Calculated properties

1T-PdTe<sub>2</sub>
functional: r2SCAN+rVV10
G: 26.6 GPa
E-modulus: 70.0 GPa
Poisson's ratio: 0.32
mass per unit volume: 8.18 g cm⁻³
bulk modulus B: 60.4 GPa
universal anisotropy index A^U: 0.97
lab value: density 8.33 g/cm³ (Cd(OH)2 (C6) type, single crystal, pycnometry), bulk modulus 62.9 GPa (trigonal layered CdI2-type, powder, 300 K, high-pressure XRD)

Zr<sub>5</sub>CoSb<sub>3</sub> in P6<sub>3</sub>/mcm, hexagonal
functional: r²SCAN
G: 71.6 GPa
E-modulus: 180 GPa
Poisson's ratio: 0.26
mass per unit volume: 7.85 g cm⁻³
bulk modulus B: 122 GPa
universal anisotropy index A^U: 0.10

Ba<sub>2</sub>Au<sub>2</sub>BiAs in P-6m2, hexagonal
functional: r2SCAN+rVV10
G: 28.9 GPa
E-modulus: 73.2 GPa
Poisson's ratio: 0.27
mass per unit volume: 8.85 g cm⁻³
bulk modulus B: 49.3 GPa
universal anisotropy index A^U: 0.32

LuNiSn<sub>4</sub> in Cmmm, orthorhombic
functional: r²SCAN
G: 36.4 GPa
E-modulus: 93.8 GPa
Poisson's ratio: 0.29
mass per unit volume: 8.67 g cm⁻³
bulk modulus B: 73.9 GPa
universal anisotropy index A^U: 0.19